Computed values

LiPN2 in I-42d
functional: harmonic phonons in HSE06 (as a correction to r2SCAN's)
upper-to-lower edge frequency ratio of the lowest phonon band gap (HSE06, 1 if no gap): 1.1
HSE06 zero-point energy: 108.6 meV atom⁻¹
S_vib (298 K, HSE06): 38.8 J/(mol K)
HSE06 harmonic constant-volume heat capacity CV at 298 K: 56.4 J/(mol K)

Cu2O in Cmce, element: Cu
functional: harmonic phonons in HSE06 (as a correction to r2SCAN's)
upper-to-lower edge frequency ratio of the lowest phonon band gap (HSE06, 1 if no gap): 1.06
HSE06 zero-point energy: 47.7 meV atom⁻¹
S_vib (298 K, HSE06): 88.8 J/(mol K)
HSE06 harmonic constant-volume heat capacity CV at 298 K: 63.3 J/(mol K)
mean vibration frequency ⟨ω⟩ of copper atoms at the HSE06 level: 154 1/cm
HSE06-calculated mean force constant of the copper sublattice: 142 N/m
experiment: Cu2O (Pn-3m): heat capacity 63.6 J/(mol K) (298.15 K, evaluated compilation); Cu2O (cubic, Pn-3m): standard entropy 92.9 J/(mol K) (298 K)

VO2 in C2, element: V
functional: harmonic phonons in HSE06 (with PBEsol+U's Born charges)
upper-to-lower edge frequency ratio of the lowest phonon band gap (HSE06, 1 if no gap): 1.09
HSE06 zero-point energy: 78.2 meV atom⁻¹
S_vib (298 K, HSE06): 46.5 J/(mol K)
HSE06 harmonic constant-volume heat capacity CV at 298 K: 53.1 J/(mol K)
mean vibration frequency ⟨ω⟩ of vanadium atoms at the HSE06 level: 338 1/cm
HSE06-calculated mean force constant of the vanadium sublattice: 454 N/m
experiment: V2O4 (P21/c): heat capacity 115.4 J/(mol K) (298.15 K); VO2 (alpha, monoclinic, P21/c): standard entropy 51.5 J/(mol K) (298 K)

6H-GaP in P63mc
functional: harmonic phonons in HSE06 (as a correction to r2SCAN's)
upper-to-lower edge frequency ratio of the lowest phonon band gap (HSE06, 1 if no gap): 1.38
HSE06 zero-point energy: 46.9 meV atom⁻¹
S_vib (298 K, HSE06): 51.4 J/(mol K)
HSE06 harmonic constant-volume heat capacity CV at 298 K: 43.2 J/(mol K)
experiment: GaP (F-43m): standard entropy 50.5 J/(mol K) (298.15 K, adiabatic calorimetry), heat capacity 44.4 J/(mol K) (298 K)

LiAgAl2Te4 in Pc
functional: harmonic phonons in HSE06 (as a correction to r2SCAN's)
upper-to-lower edge frequency ratio of the lowest phonon band gap (HSE06, 1 if no gap): 1.88
HSE06 zero-point energy: 31.1 meV atom⁻¹
S_vib (298 K, HSE06): 305.6 J/(mol K)
HSE06 harmonic constant-volume heat capacity CV at 298 K: 184.8 J/(mol K)